First-principles data

Crystal & Symmetry & Functional & r²SCAN bandgap excluding SOC [eV] & expt. \\
\hline
PbSr$_2$I$_6$ & C2/m, monoclinic & r2SCAN & 3.27 & - \\
Zn$_3$Mg$_2$SeS$_4$ & I$\bar{4}$m2, tetragonal & r2SCAN & 2.96 & - \\
C7H10ClN & Pca21 & r2SCAN & 4.43 & - \\
KScSe$_2$O$_6$ & Pnma, orthorhombic & r2SCAN & 4.30 & optical gap 5.4 eV (298 K, UV-vis diffuse reflectance) \\
MgCa$_2$SbAs & Cmc2$_1$, orthorhombic & r2SCAN & 1.39 & - \\
S$_4$I$_2$O$_{15}$ & P1, triclinic & r2SCAN & 2.71 & - \\
CsRbSnS3 & C2/m & r2SCAN & 2.85 & - \\
C10H8Br2N2Pd & C2/c & r2SCAN & 2.17 & - \\
ScBiNa$_2$S$_4$ & P2/m, monoclinic & r2SCAN & 2.07 & - \\
YSrNaCl$_6$ & P$\bar{3}$1c, trigonal & r2SCAN & 5.37 & - \\
C$_{17}$H$_{16}$N$_2$O$_3$ & P$\bar{1}$, triclinic & r2SCAN & 1.17 & - \\
GaInTe$_3$ & Cc, monoclinic & r2SCAN & 0.98 & - \\
WRbCsS$_4$ & P2$_1$/m, monoclinic & r2SCAN & 2.42 & - \\
Li$_2$NaSb & Fm$\bar{3}$m, cubic & r2SCAN & 1.19 & - \\
Ga$_2$InF$_9$ & P321, trigonal & r2SCAN & 5.40 & - \\
CuAg$_2$CsS$_2$ & C2/m, monoclinic & r2SCAN & 1.95 & - \\